Q: What does PBEsol give for GeSi2C2Sn (space group Cm)?
A: The mean atomic volume is 15.0 Å3/atom.

Task: estimate the PBE result for AlYCaO4 (space group I4mm).
Answer: calculated minimum direct band gap 4.15 eV

Task: estimate the PBE+U result for CuYO2 (space group R-3m) (on the lattice of LaCuO2) (remark: doubtful).
Answer: direction-averaged hole mass m_h (harmonic mean) 2.551 m₀

Task: estimate the r²SCAN result for Rb3TlF6 (space group R-3).
Answer: net magnetization 0.00 μ_B/atom

Q: What does r2SCAN+U give for CoNiLa2O6 (space group P-1)?
A: The density is 6.97 g/cm^3.

Task: estimate the PBE result for B3N2P (space group I-4m2).
Answer: lowest zone-center optical phonon frequency (negative if imaginary) 354.3 cm^-1

Task: estimate the r²SCAN result for CdAl2Se4 (space group Pmm2).
Answer: ΔH_f -0.91 eV atom⁻¹

Q: What does PBE give for LiNa5O3 (space group C2/m)?
A: The ΔH_f is -1.26 eV atom⁻¹.

Task: estimate the r²SCAN result for SrTaO2N (space group Imma).
Answer: calculated minimum direct band gap 0.91 eV
Experiment gives SrTaO2N (tetragonal perovskite, I4/mcm) a band gap of 2.1 eV (powder, diffuse reflectance).

Q: What does AMSET (r2SCAN's bands fitted to HSE06's, with spin-orbit coupling) give for ZnBe4Se5 (space group R3m) (temperature: 300, bands: hse06, carriers: holes, doping: 19)?
A: The Seebeck coefficient calculated with AMSET at 300 K and a hole concentration of 10¹⁹ cm⁻³ is 248 μV K⁻¹.

Task: estimate the MACE-MPA-0 (machine-learned potential) result for CaSi2 (space group I4/mmm).
Answer: ΔH_f 0.05 eV atom⁻¹
Experimentally, CaSi2 (C12, R-3m) has a formation enthalpy of -151 kJ/mol (298 K).

Q: What does r2SCAN, with polar phonons by Feynman's polaron give for AgNaF2 (space group R-3m)?
A: The effective mass of the large electron polaron is 1.775 m₀.